Calculated properties

With r²SCAN, we obtain for Mn2RhAu6 in C2/m a magnitude of the Mn spin magnetic moment with spin-orbit coupling of 4.20 μ_B and a magnitude of the Rh spin magnetic moment with spin-orbit coupling of 0.24 μ_B. With r2SCAN shifted to the HSE06 gap, we obtain for cubic GeNa$_8$P$_4$ in Fd$\bar{3}$m, #227 an absorption coefficient at 589 nm from direct transitions of 5.7 per μm and a η$_{max}$ of an ideal 0.5 μm thick solar cell (direct transitions only) of 28.7 %. Calculations on Ba2Pd4In3Sb in P-4m2 with r²SCAN yield a crystallographic density D$_x$ of 7.84 g/cc. With HISS, we obtain for tetragonal AgAl$_2$NaS$_4$ in I$\bar{4}$, #82 (biaxial ε$_∥$ = -2%, (001) plane) a lowest optical-branch frequency at the BZ center (negative for an imaginary mode) of 63.99 cm⁻¹. With r2SCAN+rVV10, we obtain for tetragonal Ag$_4$GeSb$_3$Sr$_2$ in P$\bar{4}$m2, #115 a bare plasma frequency ω$_{pl}$ of 2.79 eV, a root mean square (RMS) electron velocity on the Fermi surface of 5.60 ×10⁵ m/s, a ρλ of 37.1 ×10⁻¹⁶ Ω m², a ħω_p,min of 1.74 eV, a Drude plasma energy (maximum over directions) of 3.19 eV and a ρλ along the most favorable axis of 29.0 ×10⁻¹⁶ Ω m². With r²SCAN, we obtain for orthorhombic N$_4$Sc$_3$Ta in Cmmm, #65 an average volume per atom of 11 Å³ per atom. With r²SCAN, we obtain for Sc2RuPt in P4/mmm a Sc 3d electron count per atom (filled states) of 1.8, an occupied Sc 3d band center relative to the Fermi level of -2.46 eV, a Ru 4d electron count per atom (filled states) of 7.5, an occupied Ru 4d band center relative to the Fermi level of -2.04 eV, a Pt 5d electron count per atom (filled states) of 9.0 and an occupied Pt 5d band center relative to the Fermi level of -3.78 eV. Calculations on BaSr2CaO4 in Cmmm (-1.6% biaxial strain in the (001) plane) with GGA-PBEsol yield an ε(0) of 24. With r²SCAN, we obtain for monoclinic GaNbO$_4$ in C2/m, #12 (biaxial ε$_∥$ = +1.5%, (001) plane) an average volume per atom of 13 Å³ per atom. When unstrained GaNbO4 (C2) is measured, the volume is 12.59 Å³/atom (diffraction). With r²SCAN, we obtain for tetragonal Ba$_2$F$_2$NiTe$_2$ in P$\bar{4}$m2, #115 a magnitude of the Ni spin magnetic moment with spin-orbit coupling of 0.57 μ_B. With r²SCAN, we obtain for trigonal K$_2$Mg$_2$O$_7$Si$_2$ in P$\bar{3}$1m, #162 (at a pressure of 1.5 GPa) (remark: without LO-TO splitting) a highest optical phonon frequency at Γ of 945 cm⁻¹. Calculations on monoclinic B$_2$Cl$_8$Sr in C2/c, #15 with r2SCAN+rVV10 yield an energy above the convex hull of 37 meV/atom, a cohesive energy (E$_{coh}$) of 3.89 eV atom⁻¹ and a crystallographic density D$_x$ of 2.43 g/cc. With rVV10, we obtain for monoclinic Br$_6$Mg$_2$Ni in C2/m, #12 a largest atomic spin magnetic moment of 1.421 μ_B. Calculations on ZrNBr on GeS with r2SCAN+rVV10 with HSE06 band edges (remark: this method failed a lab check: barrier for holes) yield a hole barrier from GeS into ZrNBr of 1.54 eV. With r²SCAN, we obtain for Y3Bi5O12 in I-43m (at 300 K) a heat-carrier mean free path (median) of 27 nm, a median phonon group velocity (heat-carrying modes) of 2.1 km s⁻¹ and a median lifetime of heat-carrying phonons of 9.2 ps. With r2SCAN and r2SCAN+rVV10, we obtain for Sr5Se7 in P-1 an ε(0) of 12.